DFT results

At the r2SCAN with HSE06 band edges level, Li on Ca's site in Ca4MgSi2N6 (Fddd) (site 16g at 0.12 0.12 0.47, in the growth that favours it most) (remark: further charges may be stable) shows an energy of defect formation with the Fermi level at the gap centre of 0.82 eV.

According to r2SCAN+rVV10, As4Ba3Si2 (C2/c, monoclinic) (T/K = 600) has a median mean free path Λ of thermal energy carriers of 10 nm, a median vg (heat carriers) of 1.8 km/s and a median phonon lifetime (heat-carrying modes) of 4.6 ps.

According to r2SCAN meta-GGA, Ag2AuY3 (P-3m1, trigonal) has a bare intraband plasma frequency ħω_p of 4.67 eV, a minimum unscreened plasma energy over polarizations of 4.55 eV, a position of the lowest plasmon resonance of 11.59 eV, a localised surface plasmon Q factor (−ε1/ε2) for 633 nm light of 0.66, a percentage of solar radiation absorbed by an opaque slab of 39 % and a daylight transmittance of a 10 nm film of 55 %.

According to r2SCAN meta-GGA, LaSr2Zn (P4mm, tetragonal) has a net spin moment of 0.24 μ_B/atom.

At the r2SCAN meta-GGA level, Al2BaSe2Te2 (Pnc2, orthorhombic) (remark: doubtful) shows an effective mass of electrons of 0.41 m₀.

At the r2SCAN+SOC level, a Mg_Zn center in Au2PtZn (P4mm, tetragonal) (on 1 of 8 sublattice sites) shows a DOS near EF (about ±0.4 eV) of 0.305 states/eV per atom.

At the DFT (PBEsol) level, Ag2EuGa2 (I4/mmm, tetragonal) shows a mean atomic volume of 20.1 Å3/atom.

According to r2SCAN meta-GGA, ScHfGe2 (Amm2) has a 450 nm reflectance of 43 %, a 550 nm reflectance of 48 %, a 633 nm reflectance of 49 % and a 650 nm reflectance of 49 %.

At the HSE06 hybrid DFT level, a B_Al center in amorphous Al25Hf12.5O62.5 (at.%) (remark: this method missed its lab check; a learned potential made the glass; only 2 of 6 sites gave a value) shows a standard deviation over sites of the vertical charge transition level above the VBM, charge +1 to 0 of 0.32 eV.

According to r2SCAN+rVV10 shifted to the HSE06 gap, Na4Ac3PuS8 (R-3m) has a calculated energy difference ΔE (absorption onset minus band gap) of 0.30 eV, a direct absorption onset at α = 10 μm⁻¹ of 4.33 eV, an absorption coefficient at 589 nm from direct transitions of 0.00 per μm and a limiting efficiency of a 0.5-micrometre-thick solar cell based on the direct absorption spectrum of 2.9 %.

According to r2SCAN+SOC, free carriers (electrons) in ordered Mg0.75Hg0.25O (Cmmm, orthorhombic) has a Seebeck coefficient at 600 K and a carrier concentration of 1e+18 cm⁻³ of -415 μV K⁻¹, a Seebeck coefficient at 600 K and a carrier concentration of 1e+19 cm⁻³ of -224 μV K⁻¹ and a Seebeck coefficient at 600 K and a carrier concentration of 1e+20 cm⁻³ of -77 μV K⁻¹.

At the r2SCAN meta-GGA level, Ga2La3Zn3 (Cmcm, orthorhombic) (remark: metallic, and in good metals electrons carry most of the heat) shows a B/G ratio of 1.73, a speed of sound (longitudinal) of 3.81 km/s, a transverse sound velocity of 2.18 km/s, a mean acoustic wave velocity of 2.42 km/s, a TD of 251 K and a minimum lattice thermal conductivity κ_min of 0.55 W m⁻¹ K⁻¹.

According to DFT-LDA, the (310) surface of MgZr4N5 (I4/m) has a work function Φ of 2.57 eV.

At the r2SCAN meta-GGA level, LiNaS5U2 (I4/m, tetragonal) shows a net spin moment of 0.00 μ_B/atom.

According to HSE12s, C10H14N4O3 (P-1, triclinic) has a calculated band gap Eg of 3.39 eV.

According to r2SCAN meta-GGA, Al2O7Sb2Tl2 (P-3m1, trigonal) has an effective mass of electrons of 0.57 m₀.

According to r2SCAN+rVV10, CrIrTe4 (C2/m, monoclinic) has an energy of exfoliation of 29.5 meV Å⁻², an energy per atom required to isolate a layer from the bulk of 129 meV atom⁻¹, an exfoliation energy without layer relaxation of 41.2 meV Å⁻², an exfoliation energy from a more stable stacking of 30.4 meV Å⁻² and a N(EF) of the monolayer of 0.43 per eV per atom.

At the r2SCAN+rVV10 level, tetragonal MnIr(112) grown on cubic BaO(100) (remark: this method failed a lab check: work of separation) shows a work of separation W_sep of 1.55 J m-2.

At the r2SCAN meta-GGA level, monoclinic LaO4P shows a modulus of elasticity in shear (isotropic) of 53.5 GPa, an isotropic Young's modulus of 139 GPa, an isotropic Poisson's ratio of 0.300, an elastic stiffness coefficient c11 of 252 GPa, an elastic stiffness coefficient c12 of 74.2 GPa and an elastic stiffness coefficient c13 of 71.2 GPa. In the lab, it shows a shear modulus of 58 GPa (polycrystal), a Young's modulus of 133 GPa (polycrystal) and a Poisson's ratio of 0.28 (monazite).

According to r2SCAN+rVV10, Br6LiSn2Tl (R3, rhombohedral) has a 4p orbital population per Br atom (occupied states) of 5.4 and a VBM-referenced center of mass of the occupied Br 4p partial DOS of -2.87 eV.

According to r2SCAN meta-GGA, S3TiY (Pnma, orthorhombic) has a mean Y Bader volume of 14.3 Å^3, a mean Ti Bader volume of 9.6 Å^3 and a mean S Bader volume of 25.1 Å^3.

According to r2SCAN meta-GGA, CInNa2O7P (P21/m, monoclinic) has an absolute value of the nuclear quadrupole coupling constant of indium of 51.7 MHz, a frequency of the uppermost In NQR line of 8.35 MHz, a Vzz(C) of 3.06 ×10²¹ V/m², a C-site field-gradient asymmetry parameter of 0.38, a Vzz(P) of -1.20 ×10²¹ V/m² and a P-site field-gradient asymmetry parameter of 0.48.

According to r2SCAN+U, Sr3FeScO6 (R-3c) has a vibrational Helmholtz energy A_vib at 50 K of 54 meV atom⁻¹, a vibrational Helmholtz energy A_vib at 100 K of 52 meV atom⁻¹, a vibrational Helmholtz energy A_vib at 200 K of 42 meV atom⁻¹, a vibrational Helmholtz energy A_vib at 298 K of 23 meV atom⁻¹, a vibrational Helmholtz energy A_vib at 600 K of -74 meV atom⁻¹ and a vibrational Helmholtz energy A_vib at 1000 K of -259 meV atom⁻¹.

According to r2SCAN meta-GGA, Cu3S2Se2V (Cmm2, orthorhombic) has a hull distance of 0.0 meV atom⁻¹, an E_coh of 4.06 eV atom⁻¹ and a theoretical density of 4.68 g/cm3.

According to r2SCAN meta-GGA, NOTi4 (P2/m, monoclinic) has a mean atomic volume of 12.2 Å3/atom.

At the r2SCAN meta-GGA level, HgIn3Ir (Pm-3m, cubic) shows a Vzz(Ir) of 0.00 ×10²¹ V/m², a Vzz(Hg) of 0.00 ×10²¹ V/m², a Vzz(In) of -44.3 ×10²¹ V/m², an In-site field-gradient asymmetry parameter of 0.00, an absolute value of the nuclear quadrupole coupling constant of indium of 827 MHz and a frequency of the uppermost In NQR line of 138 MHz.

According to r2SCAN+rVV10, cubic TlBr(100) grown on TiO2(100) (P42/mnm) has a work of separation W_sep of 0.169 J m-2, a shortest film–substrate distance of 2.93 Å and a potential step due to the interface dipole of -0.421 eV.

According to r2SCAN meta-GGA, CaSi6N8 (Imm2) has a wavenumber ν̃ of the most intense IR line of 875 cm-1, an IIR of the strongest band of 4777 km/mol, a total intensity of the IR-active modes of 18405 km/mol and a frequency of the highest polar LO mode of 1164 cm-1.

According to r2SCAN meta-GGA, Al5Ba2GeSr3 (P-6m2, hexagonal) has an absolute value of the nuclear quadrupole coupling constant of germanium of 9.84 MHz and a frequency of the uppermost Ge NQR line of 1.64 MHz.

According to r2SCAN meta-GGA, Co2IrSn (P21/m, monoclinic) has a net spin moment of 0.00 μ_B/atom.

According to GFN1-xTB (tight binding), InAl4P4As (I-4) has a VRH shear modulus G of 31.62 GPa, an E_VRH of 82.30 GPa, an elastic stiffness coefficient c11 of 103.9 GPa, an elastic stiffness coefficient c12 of 47.68 GPa, an elastic stiffness coefficient c13 of 54.90 GPa and an elastic stiffness coefficient c33 of 98.39 GPa.

At the HSE06 hybrid DFT level, the C_Al-Si_Al associate in sapphire (Al2O3) (remark: C_Al–Si_Al(-3) has rearranged away from the named sites; the host may rearrange around C_Al–Si_Al(-3)) shows a total magnetization for charge state q = -3 of 1 μB.